{"compound": "BaTeO₃ (barium tellurite)", "space_group": "#11", "system": "Te-site Sb (Sb_Te), in the growth that favours it most", "method": "r2SCAN with HSE06 band edges", "remark": "further charges may be stable", "formation energy with Fermi level at valence band top (charge 0) [eV]": 1.39, "formation energy with Fermi level at valence band top (charge -1) [eV]": 3.06}
{"compound": "Mg1 Nb2 Ti1", "space_group": "#123", "method": "LAK", "volume [Å³ per atom]": 19.2}
{"compound": "Mn1 O7 P2", "space_group": "#176", "method": "r2SCAN+U", "other spins edge below the valence band top [eV]": 0.10, "other spins edge above the conduction band bottom [eV]": 0.82}
{"compound": "HfPd9Sn2", "space_group": "P4/mmm", "system": "119Sn Mössbauer spectrum", "method": "r2SCAN", "isomer shift against CaSnO3 or SnO2 (Sn) [mm/s]": 1.72, "quadrupole splitting (Sn) [mm/s]": -0.04, "field gradient Vzz (Sn) [×10²¹ V/m²]": 0.51, "field gradient's asymmetry (Sn)": 0.00}
{"compound": "B5 H2 Li3 O10", "space_group": "#92", "method": "r2SCAN", "formation energy [eV per atom]": -2.37, "measured": "B5 H2 Li3 O10 (II): formation enthalpy = -4723.8 kJ/mol"}
{"compound": "MgAu2In", "space_group": "Fm-3m", "method": "r2SCAN", "elastic constant (C11) [GPa]": 104, "elastic constant (C12) [GPa]": 95.5, "elastic constant (C44) [GPa]": 40.5}
{"compound": "O9 Rb6 Te2", "space_group": "#15", "method": "r2SCAN", "bulk modulus [GPa]": 30}
{"compound": "Mn1 Pb1 Y1", "space_group": "#194", "system": "on the lattice of ScMnPb", "method": "r2SCAN", "mean distance to the nearest neighbour [Å]": 2.887, "mean distance from the Y site to its 14 nearest neighbours [Å]": 3.170}
{"compound": "EuBO₃ (europium(III) borate)", "space_group": "#167", "method": "HSE06", "calculated least direct gap [eV]": 2.96}
{"compound": "Er5CoSb2", "space_group": "Pnma", "method": "r2SCAN+rVV10", "states at the Fermi level [per eV per atom]": 0.57}
{"compound": "GeSb₂Te₄(0001) on an Y₃TaO₇(110) substrate", "method": "r2SCAN+rVV10", "work of separation [J/m²]": 0.397, "shortest distance across [Å]": 2.79, "interface dipole [eV]": -0.244}
{"compound": "C₅H₅N₅O₂", "space_group": "#2", "method": "r2SCAN+rVV10 shifted to the HSE06 gap", "refractive index at 589 nm (nearly perpendicular to the bc plane)": 1.52, "refractive index at 589 nm (along c)": 2.15, "refractive index at 589 nm (at 6° from b)": 3.14}
{"compound": "La1 O6 Sc1 Te1", "space_group": "#163", "method": "r2SCAN", "quadrupole coupling size (Sc) [MHz]": 14.2, "highest NQR line (Sc) [MHz]": 3.04, "field gradient Vzz (Te) [×10²¹ V/m²]": 1.17, "field gradient's asymmetry (Te)": 0.00, "field gradient Vzz (O) [×10²¹ V/m²]": 10.2, "field gradient's asymmetry (O)": 0.16}
{"compound": "β-gallium sesquioxide", "space_group": "#12", "system": "Ga-site Ti (Ti_Ga), site 4i at 0.34 0 0.19, in the growth that favours it most", "method": "r2SCAN with HSE06 band edges", "remark": "further charges may be stable", "formation energy with Fermi level at valence band top (charge +1) [eV]": -3.06}
{"compound": "Ir3 La2 Pt1 Si4", "space_group": "#115", "method": "r2SCAN", "shear modulus [GPa]": 65.6, "Young's modulus [GPa]": 175, "Poisson ratio": 0.33, "density [g/cm³]": 10.9, "hydrostatic bulk modulus [GPa]": 172, "universal anisotropy index": 0.36}
{"compound": "Ag2 Br2 Cl1 Cs1", "space_group": "#63", "method": "r2SCAN+rVV10", "energy above hull [meV/atom]": 36, "cohesive energy [eV/atom]": 2.93, "density [g/cm³]": 4.81}
{"compound": "Li1 N2 Ta1", "space_group": "#122", "system": "on the lattice of LiVN2", "method": "HSE06", "lowest optical phonon at the zone centre (negative if imaginary) [cm⁻¹]": 195.3}
{"compound": "Hf1 O12 Sr4 Ti3", "space_group": "#65", "system": "hole carriers", "method": "HSE06 with spin–orbit coupling", "Seebeck coefficient at 300 K (doping 1e+18 per cm³) [μV/K]": 717, "Seebeck coefficient at 300 K (doping 1e+19 per cm³) [μV/K]": 519, "Seebeck coefficient at 300 K (doping 1e+20 per cm³) [μV/K]": 323, "Seebeck coefficient at 300 K (doping 1e+21 per cm³) [μV/K]": 144}
{"compound": "C1 Ge1 Si2", "space_group": "#31", "system": "+2.4% uniaxial strain along [010]", "method": "LDA", "density of states within about 0.2 eV of the Fermi level [states/eV per atom]": 0.175, "energy relative to the unstrained cell [meV/atom]": 5.384, "uniaxial stress, positive in tension [GPa]": 3.995}
{"compound": "Ir1 Pt1 Sn4", "space_group": "#123", "system": "-1.6% biaxial strain in the (001) plane", "method": "SG4", "lowest optical phonon at the zone centre (negative if imaginary) [cm⁻¹]": 89.81}
{"compound": "Ca2AlAsO6", "space_group": "Fm-3m", "system": "on the lattice of Sr2AlAsO6", "method": "r2SCAN", "mean distance to the nearest neighbour [Å]": 2.017, "mean distance from the Ca site to its 12 nearest neighbours [Å]": 2.667}
{"compound": "Ca5 Ge7 O28 Te1 Zr3", "space_group": "#6", "method": "r2SCAN", "net magnetic moment [μB per atom]": 0.00}
{"compound": "Ra2LuSbO6", "space_group": "Fm-3m", "system": "Ba substituting for Ra, 25% Ba", "method": "PBEsol", "calculated widest gap near the Fermi level [eV]": 3.321, "calculated gap between filled and empty levels [eV]": 3.321}
{"compound": "Ag1 Ge2 Y2", "space_group": "#12", "method": "r2SCAN", "states at the Fermi level [per eV per atom]": 0.43}
{"compound": "O4 Rh1 Sb1", "space_group": "#65", "method": "r2SCAN", "mean Bader charge (Rh) [e]": 1.51, "mean Bader charge (Sb) [e]": 3.05, "mean Bader charge (O) [e]": -1.14}
{"compound": "Cr1 Na4 O8 V3", "space_group": "#12", "method": "r2SCAN+U", "electron density of states mass [m_e]": 1.8, "effective density of conduction states at 300 K [per cm³]": 6.3e+19, "distance to the next conduction band of its spin [eV]": 0.43, "distance to the conduction bottom of the other spin [eV]": 0.23, "hole mass [m_e]": 3.5, "hole density of states mass [m_e]": 3.1}
{"compound": "ilmenite-type TiSnO3", "space_group": "R-3", "method": "r2SCAN", "bulk modulus [GPa]": 32, "measured": "bulk modulus = 23 GPa (synchrotron powder diffraction in a diamond anvil cell to 19 GPa)"}
{"compound": "Sc7O3N4", "space_group": "R3", "method": "r2SCAN", "net magnetic moment [μB per atom]": 0.00}
{"compound": "Br6 Cs1 Cu1 Ir1", "space_group": "#5", "method": "r2SCAN+rVV10", "effective density of valence states at 300 K [per cm³]": 6.3e+20, "distance to the next valence band of its spin [eV]": 0.09, "distance to the valence top of the other spin [eV]": 0.12}
{"compound": "In3 Mg8 Sn2", "space_group": "#65", "method": "r2SCAN", "plasma frequency [eV]": 2.82, "rms Fermi velocity [×10⁵ m/s]": 5.53, "resistivity times mean free path [×10⁻¹⁶ Ω m²]": 37.4, "lowest plasma frequency [eV]": 1.76, "highest plasma frequency [eV]": 3.50, "resistivity times mean free path along best axis [×10⁻¹⁶ Ω m²]": 26.0}
{"compound": "Cu2 Li1 P2 Y1", "space_group": "#164", "method": "r2SCAN with spin–orbit coupling", "remark": "The undoped crystal's own electrons and holes change the coefficient by 10 μV/K or more up to 10²⁰ per cm³ at 300 K, up to 10²¹ at 600 K and up to 10²¹ at 900 K, and the second set's often at heavier doping and lower temperature too. Those values, of which some even have their sign reversed, hang on the overlap, and on giving electrons and holes the same relaxation time. r2SCAN can close a real gap. HSE06 gives these bands no gap", "undoped Seebeck coefficient (300 K) [μV/K]": -8, "undoped Seebeck coefficient (600 K) [μV/K]": -13, "undoped Seebeck coefficient (900 K) [μV/K]": -13}
{"compound": "KTlZnF4", "space_group": "I4mm", "method": "r2SCAN", "calculated band gap [eV]": 4.44}